Calculations on rhombohedral Hf3Co4Al [#166] with PET-OMat-S (machine-learned potential) yield a volume per atom of 14.8 Å3/atom.
Calculations on monoclinic SnO2 [#12] with r²SCAN yield a volume per atom of 12.8 Å3/atom. Measurements on SnO2 (P42/mnm) find a volume of 11.92 Å³/atom (diffraction).
With GGA-PBEsol, we obtain for Cd4Hg6TeS3Se6 [Pm] a volume per atom of 28.2 Å3/atom.
With r²SCANh, we obtain for monoclinic Pb16Tm7LuSb8O48 [#5] a volume per atom of 14.0 Å3/atom.
Calculations on Fe5Ga2Ge [I4/mmm] with GGA-PBEsol yield a volume per atom of 11.4 Å3/atom.
Calculations on cubic Ba2RhHfO6 [#225] with r²SCAN yield a volume per atom of 13.6 Å3/atom.
Calculations on cubic Mn4Ir3PtSn4 [#215] (parallel spin alignment) with r²SCAN yield a volume per atom of 19.5 Å3/atom.
Calculations on Nb3V4Sn2 [P-3m1] with r²SCAN yield a volume per atom of 16.9 Å3/atom.
With GGA-PBEsol, we obtain for Na3BaCa2Sb2Bi [Amm2] a volume per atom of 30.6 Å3/atom.
Calculations on SnGe [C2/m] (at 2 GPa) with GGA-PBEsol yield a volume per atom of 27.5 Å3/atom.
With r²SCAN, we obtain for orthorhombic Y7Pd2S2 [#44] a volume per atom of 24.8 Å3/atom.
With r²SCAN, we obtain for cubic TaNi4Au [#216] a volume per atom of 12.4 Å3/atom.
Calculations on hexagonal Mg6PtIn2 [#189] with r²SCAN yield a volume per atom of 21.1 Å3/atom.
With r²SCAN, we obtain for La10In3Te3 [P-62m] a volume per atom of 33.8 Å3/atom.
Calculations on tetragonal Ti2CO [#141] with r²SCAN yield a volume per atom of 10.0 Å3/atom.
Calculations on anatase TiO2 with r²SCAN yield a volume per atom of 11.5 Å3/atom. Experiment gives it a volume of 12.01 Å³/atom (diffraction).
Calculations on cubic Sr2Ge [#225] (uniaxial strain ε = -1.5% along [111]) with SevenNet-0 (machine-learned potential) yield a volume per atom of 37.4 Å3/atom. Measurements on unstrained Sr2Ge (Pnma) find a volume of 33.67 Å³/atom (diffraction).
Calculations on tetragonal TaNiPd2 [#139] with r²SCAN yield a volume per atom of 14.2 Å3/atom.
Calculations on monoclinic Ca2Er3Te6 [#12] with r²SCAN+rVV10 yield a volume per atom of 31.9 Å3/atom.
With GGA-PBEsol, we obtain for tetragonal MnCuPt6 [#139] a volume per atom of 14.3 Å3/atom.
With r²SCAN, we obtain for monoclinic SbO(PO4) [#15] a volume per atom of 12.5 Å3/atom. As measured, it has a volume of 12.35 Å³/atom (diffraction).
Calculations on orthorhombic BaPd3In2 [#63] with r²SCAN yield a volume per atom of 23.4 Å3/atom.
Calculations on trigonal Ca9Ge3N2 [#164] with r²SCAN yield a volume per atom of 23.8 Å3/atom.
Calculations on IrRu3 [P63/mmc] with GGA-PBEsol yield a volume per atom of 13.5 Å3/atom.